DFT results

Calculations on ordered HgTe$_{0.25}$Se$_{0.25}$S$_{0.5}$ [I$\bar{4}$2m, tetragonal] with r²SCAN+rVV10 yield a volumetric mass density of 7.79 g/cm^3.
With r2SCAN, we obtain for Sr2PdAl3 [R-3m] a DOS(E$_F$) of 0.54 per eV per atom.
Calculations on C$_{12}$H$_8$CdI$_2$N$_4$O [P2$_1$, monoclinic] with r²SCAN+rVV10 shifted to the HSE06 gap yield a threshold energy for direct absorption of 1 per micrometer of 2.95 eV, a calculated energy difference ΔE (absorption onset minus band gap) of 0.10 eV, a threshold energy for direct absorption of 10 per micrometer of 3.86 eV, a 589 nm absorption coefficient due to k-conserving transitions of 0.00 per μm and an ideal solar cell efficiency for a 0.5 μm thick absorber with direct absorption only of 4.7 %.
Calculations on barium iridium scandium oxide (Ba$_2$IrScO$_6$) [I4/mmm, tetragonal] with PBEsol (remark: doubtful) yield a volume of 13.3 Å³ per atom.
Calculations on ordered Sr$_{0.5}$Ca$_{0.5}$Te [P4/mmm, tetragonal] with r²SCAN+rVV10 yield an electron eff. mass (ab plane) of 0.37 m₀ and an effective electron mass in the c direction of 0.36 m₀.
With r²SCAN+U, we obtain for A-site-ordered perovskite Ru$_4$Cu$_3$NdO$_{12}$ a partial DOS of Nd 5d states at E$_F$ per eV and Nd atom of 0.061, a partial DOS of Cu 3d states at E$_F$ per eV and Cu atom of 0.040, a partial DOS of Ru 4d states at E$_F$ per eV and Ru atom of 0.99 and a partial DOS of O 2p states at E$_F$ per eV and O atom of 0.10.
With BEEF-vdW, we obtain for a Bi dopant on a Se site in PtTaSe$_2$Te$_2$ [P$\bar{3}$m1, trigonal] (on 1 of 8 sublattice sites) a substitutional energy of 0.57 eV.
Calculations on sodium ruthenium bromide (Na$_2$RuBr$_6$) [R$\bar{3}$, rhombohedral] with r²SCAN+rVV10 yield a volume of 27.5 Å³ per atom.
With r²SCAN+rVV10, we obtain for C10H7ClN2 [P21/c] an occupation n_2p per C atom of 2.7, a VBM-referenced center of mass of the occupied C 2p partial DOS of -5.36 eV, an occupation n_1s per H atom of 0.6, a VBM-referenced center of mass of the occupied H 1s partial DOS of -6.63 eV, an occupation n_2p per N atom of 3.5 and a VBM-referenced center of mass of the occupied N 2p partial DOS of -4.98 eV.
With HSE06, we obtain for Ba3Sc2ZrO9 [P-3m1] a density of states within about 0.4 eV of the Fermi energy of 0.591 states/eV per atom, a G$_{Hill}$ of 70.28 GPa, an isotropic Young's modulus in the Voigt–Reuss–Hill (VRH) scheme of 180.0 GPa, an elastic modulus C$_{11}$ of 224.7 GPa, an elastic modulus C$_{12}$ of 88.36 GPa and an elastic modulus C$_{13}$ of 96.14 GPa.
With r²SCAN+U, we obtain for calcium cobalt zirconium oxide (Ca$_2$CoZrO$_6$) [P2$_1$/c, monoclinic] an average partial charge on calcium by Bader partitioning of 1.60 e, an average partial charge on cobalt by Bader partitioning of 1.74 e, an average partial charge on zirconium by Bader partitioning of 2.59 e and an average partial charge on oxygen by Bader partitioning of -1.25 e.
Calculations on a neutral C interstitial in Y3Au2Ag3 [P31m] (24-atom cell) with PBEsol yield a density of states within about 0.4 eV of the Fermi energy of 0.550 states/eV per atom.
Calculations on the (001) surface of Ba15SrCa4 [P4/mmm] (ending in BaSr over 2 Ba) with r2SCAN yield a WF of 2.42 eV.
Calculations on the Sn/diamond (111) interface with r²SCAN with HSE06 band edges (remark: this method failed its lab check) yield an n-SBH of 4.11 eV and a p-SBH of 1.19 eV.
With r2SCAN, we obtain for sodium silver oxide (NaAg$_3$O$_2$) [Ibam, orthorhombic] a wavenumber of the highest-lying longitudinal polar phonon of 544 cm-1.
With PBEsol+DMFT, we obtain for Co5SnAs2 [Immm] a maximum long-time d-shell magnetic moment in the paramagnetic phase of 0.504 μB, an instantaneous d-shell moment (maximum over sites) of 1.481 μB and a QP mass enhancement of 1.684.
With DD-RSH-CAM, we obtain for the P vacancy in ordered GaAs$_{0.25}$P$_{0.75}$ [P$\bar{4}$3m, cubic] a charge-state transition level (+/3+) referenced to the VBM of 0.12 eV, a charge-state transition level (+/3+) under the CBM of 1.84 eV, a charge-state transition level (-/+) referenced to the VBM of 0.85 eV and a charge-state transition level (-/+) under the CBM of 1.11 eV.
With r²SCAN+U, we obtain for CoNiCa$_2$Si$_4$O$_{12}$ [C2, monoclinic] a calcium phonon band centre of 213 cm-1, a nickel phonon band centre of 222 cm-1, a cobalt phonon band centre of 215 cm-1, a silicon phonon band centre of 585 cm-1 and an oxygen phonon band centre of 507 cm-1.
With PBEsol+DMFT, we obtain for CuCaOSe [P4/nmm, tetragonal] (lattice parameters set to CaCuOTe values) a maximum long-time d-shell magnetic moment in the paramagnetic phase of 0.005 μB, an instantaneous d-shell moment (maximum over sites) of 0.153 μB and a QP mass enhancement of 1.000.
Calculations on the Sc-Nb-Ni-Sn compound ScNbNi$_2$Sn$_2$ [R3m, rhombohedral] with HSE06 yield a high-frequency relative permittivity of 19.8, a refraction index of 4.45, a birefringence Δn of 0.151, a sub-gap reflectivity R of 0.401 and a high-frequency polarizability α$_∞$ of 22.5 Å³ per formula unit.
With MACE-MPA-0 (machine-learned potential), we obtain for ordered Na$_{0.5}$Li$_{0.5}$BeAs [P$\bar{3}$m1, trigonal] a bulk modulus B$_0$ of 55 GPa.
Calculations on the Ba-Pd-Sn compound Ba$_3$Pd$_4$Sn$_2$ [C2/m, monoclinic] with r2SCAN yield a ρλ product along the least favorable axis of 114 ×10⁻¹⁶ Ω m².
With r²SCAN+U shifted to the HSE06 gap, we obtain for KTP-type KVO$_5$P a long-wavelength index of refraction of 1.80, a high-frequency relative permittivity of 3.24, an optical constant n at 589 nm of 1.85, an optical anisotropy Δn in the long-wavelength limit of 0.081, a Δn at 589 nm of 0.098 and an Abbe value of 19.
Calculations on δ-AlK$_3$F$_6$ with r²SCAN+rVV10 yield a volume of 15.3 Å³ per atom.
Calculations on Ca4ZnO5 [I4] with a hybrid's calculation of manganese's light (HSE06 ΔSCF on r²SCAN+U's structure, scaled to measurement) yield a luminescence energy of divalent manganese of 1.804 eV.
With r²SCAN+rVV10, we obtain for Na$_5$AsSe$_4$Br$_2$ [Amm2, orthorhombic] a magnetic moment of 0.00 μB per atom.
Calculations on barium palladium arsenide (BaPdAs$_2$) [Cmcm, orthorhombic] with SevenNet-l3i5 (machine-learned potential) yield a wavenumber of the lowest-lying optical phonon at the Brillouin zone centre (negative if imaginary) of 45.51 cm-1.
Calculations on the ordered Sn$_{0.25}$Ge$_{0.75}$Se$_{0.75}$Te$_{0.25}$(11$\bar{2}$0) surface [R3m, rhombohedral] (4.0 Å thick film) with HISS+SOC yield a CBM depth below vacuum of 3.78 eV.
With r2SCAN, we obtain for strontium yttrium sulfide (SrY$_2$S$_3$) [Immm, orthorhombic] a ρλ product along the least favorable axis of 20.1 ×10⁻¹⁶ Ω m².
With r2SCAN, we obtain for potassium cadmium osmium oxide (K$_3$Cd$_2$OsO$_6$) [C2/m, monoclinic] an electric field gradient V$_{zz}$ at Cd of 8.36 ×10²¹ V/m² and a Cd quadrupolar asymmetry parameter η$_Q$ of 0.10.
With PBEsol, we obtain for indium gallium phosphide (InGa$_6$P$_7$) [R3m, rhombohedral] a wavenumber of the lowest-lying optical phonon at the Brillouin zone centre (negative if imaginary) of 39.88 cm-1.
With first-order quasi-harmonic phonons in HSE06 (with r²SCAN's k-mesh correction), we obtain for ordered Hg$_{0.25}$Cd$_{0.75}$Te [P$\bar{4}$3m, cubic] a quasi-harmonic atomic volume at 300 K (HSE06) of 35.58 Å³ per atom and an absolute ratio of negative- to positive-Grüneisen mode contributions to thermal expansion at 300 K (HSE06) of 32 %.